La2N2S (C2/c) / r²SCAN + SOC (remark: The undoped crystal's own electrons and holes change the coefficient by 10 μV/K or more up to 10¹⁹ per cm³ at 900 K, and the second set's often at heavier doping and lower temperature too. Those values hang on the gap, and on giving electrons and holes the same relaxation time. r2SCAN usually makes a gap too narrow. HSE06 gives these bands a gap of 1.26 eV) / thermopower S (undoped, T = 600 K) -29 uV/K / thermopower S (undoped, T = 900 K) 30 uV/K
A15 Mo3Si (Pm-3n) / PBE+D3 / ΔHf -0.4 eV/atom [experiment: formation enthalpy = -125.2 kJ/mol (298 K, combustion calorimetry)]
CPbZr2 MAX phase / GGA-PBEsol / volume per atom 18 Å³ per atom
LiCl(100) (Fm-3m) grown on LiCoO2(10-14) (R-3m) / r²SCAN+rVV10 with HSE06 band edges / valence band offset (LiCl relative to LiCoO2) -1.27 eV / conduction band offset (LiCl relative to LiCoO2) 2.37 eV
NASICON-type AgO12P3Sn2 / r²SCAN / average electronic contribution to the dielectric constant 2.81
Ba3MoO9Ta2 (P-3m1) / r²SCAN+U / Vzz at the Ta nucleus 1.19 ×10²¹ V/m² / η of the EFG at Ta 0.00 / magnitude of CQ(Ta) 91.5 MHz / maximum tantalum nuclear quadrupole resonance (NQR) frequency 19.6 MHz / Vzz at the Mo nucleus -0.33 ×10²¹ V/m² / η of the EFG at Mo 0.00
Ca2Ir3Mn(0001) (R-3m), terminated by a half-occupied layer of Mn over Ca / r²SCAN / γ_surf 1.3 J/m2
P3Sr (C2/m) / r²SCAN / mean phonon frequency ⟨ω⟩ for Sr atoms 106 cm^-1 / mean phonon frequency ⟨ω⟩ for P atoms 276 cm^-1
ZrSnGe (Cmcm) / r²SCAN / net magnetization 0.0 μB per atom
GaZn3Zr2 (Pmm2) / GGA-PBEsol / lowest zone-centre optic mode frequency (negative when imaginary) 97.83 cm^-1
CdMgSe5Zn3 (Imm2) / rSCAN (remark: doubtful: it includes the strain energy of another functional's geometry) / ΔHf -0.9 eV/atom
ScTa4C5 (R-3m), (10-11) surface, ending in C over Ta, C, Sc and Ta / r²SCAN / work function 4.8 eV
B2Co5Mg2Zn (P4/mbm) / r²SCAN / DOS at EF 0.39 per eV per atom
FeHO7P2 (P21/c) / r²SCAN+U / elastic modulus c44 41.5 GPa / elastic modulus c55 31.9 GPa / elastic modulus c66 38.0 GPa / elastic modulus c15 0.0 GPa / elastic modulus c25 4.5 GPa / elastic modulus c35 2.7 GPa
AsS3Y (Ama2), at 600 kelvin / r²SCAN+rVV10 / phonon frequency at 50% of cumulative κ_lat (grain size 100 nm) 41 cm^-1 / phonon frequency at 90% of cumulative κ_lat (grain size 100 nm) 159 cm^-1
Ba2Mn2O5 (Pbam) / r²SCAN+U / O a-axis RMS displacement at 298 K 0.086 Å / root-mean-square displacement of oxygen atoms along b at 298 K 0.085 Å / r.m.s. amplitude of thermal vibration of O along the c-axis at T = 298 K 0.076 Å
CoPd2Rb2S4 (Fmmm) / r²SCAN + SOC / magnetocrystalline anisotropy coefficient 0.35 MJ/m³ / anisotropy energy E_ani 0.46 meV per magnetic atom
Sr3AgZn (P21/m) / r²SCAN / Vzz at the Ag nucleus 2.82 ×10²¹ V/m² / η of the EFG at Ag 0.72 / Vzz at the Zn nucleus -3.42 ×10²¹ V/m² / η of the EFG at Zn 0.19 / magnitude of CQ(Zn) 10.1 MHz / maximum zinc nuclear quadrupole resonance (NQR) frequency 3.00 MHz
Fm-3m HfN(100) on Fm-3m Cu(100) / r²SCAN+rVV10 / work per unit area to separate the interface into two free surfaces 2.44 J/m2 / shortest nearest-neighbour distance across the interface 2.32 Å / work function of HfN minus that of Cu -2.48 eV
ordered CdTe0.75Se0.25 (R3m) / GW (G₀W₀@r²SCAN) / theoretical energy gap 1.4 eV
In7AlAs8 (F-43m), Hg on Al's site / the study of a defect (r²SCAN+rVV10, against HSE06's band edges) / defect formation energy (DFE) with EF at the center of the band gap, under defect-favoring growth conditions 0.55 eV / formation energy of the defect on its preferred site (Fermi level at midgap, most favourable chemical potentials) 0.55 eV
MgIn2Te4 (I-4) / GGA-PBEsol / mean surface energy of the equilibrium morphology 0.40 J/m2 / percentage area of the main crystallographic form in the equilibrium habit 40 % / Wulff shape flatness 1 / crystal elongation from the Wulff construction 1.08 / equilibrium crystal shape (ECS) sphericity Ψ 0.95 / formation energy at a particle size of 5 nm -0.326 eV/atom
Ba2GeIn2 (C2/m) / r²SCAN / real part of the dielectric constant at a wavelength of 633 nm 3.4 / absorptive part ε2 of the complex permittivity for 633 nm light 14
BBa2FN2 (Pnma), B vacancy / HSE / (3+/2+) defect level above the top of the valence band 0.02 eV / (3+/2+) defect level below the bottom of the conduction band 3.68 eV / (2+/+) defect level above the top of the valence band 1.22 eV / (2+/+) defect level below the bottom of the conduction band 2.47 eV / (+/0) defect level above the top of the valence band 2.49 eV / (+/0) defect level below the bottom of the conduction band 1.20 eV
AgAuBa4I2 (P2/m) / HSE / theoretical band gap with SOC 0.00 eV
Cu2AuIn (Pmmn) / r²SCAN / partial DOS of Cu 3d states at EF per eV and Cu atom 0.093 / partial DOS of Au 5d states at EF per eV and Au atom 0.088 / partial DOS of In 5s states at EF per eV and In atom 0.11 / partial DOS of In 5p states at EF per eV and In atom 0.42
Mg2Ti2Se5 (C2/m) / r²SCAN+rVV10 (remark: the magnetic order is undecided) / maximum atomic magnetic moment μ_max 0.80 μB / μ_0M_s 0.12 T / magnitude of the spin polarisation P at the Fermi energy 100 % / energy of the lowest non-ferromagnetic order relative to the ferromagnetic state 0.0 meV per magnetic atom
FePd3 (R-3m) / r²SCAN / μ_0M_s 0.83 T / degree of spin polarisation at the Fermi energy -55 % [experiment: FePd3 (Cu3Au type, Pm-3m): saturation moment per atom = 1.1 μB (polycrystal, atomically ordered, extrapolated to 0 K, magnetisation)]
K2CaCu6O2(AsO4)4 (C2) / r²SCAN+U / energy above the convex hull 0.0 meV atom⁻¹ / mass density 4.30 g/cm3
Hf2VS4 (C2/m) / r²SCAN / elastic modulus c11 172 GPa / elastic modulus c12 58.1 GPa / elastic modulus c13 34.3 GPa / elastic modulus c22 167 GPa / elastic modulus c23 39.7 GPa / elastic modulus c33 180 GPa
glassy 58SiO2·26BaO·16ZrO2 / r²SCAN+rVV10 (remark: a learned potential made the glass; this method failed its lab check; its conductivities tend to be low) / Allen-Feldman thermal conductivity at 300 K 0.552 W/(m K) / thermal diffusivity a (T = 300 K) 0.301 mm²/s
S3SeTe2V3 (Cm), using the Mo3S3SeTe2 cell parameters / DFT-LDA / electronic density of states near the Fermi level (within about 0.2 eV) 1.043 states/eV per atom / maximum local spin moment 0.000 μB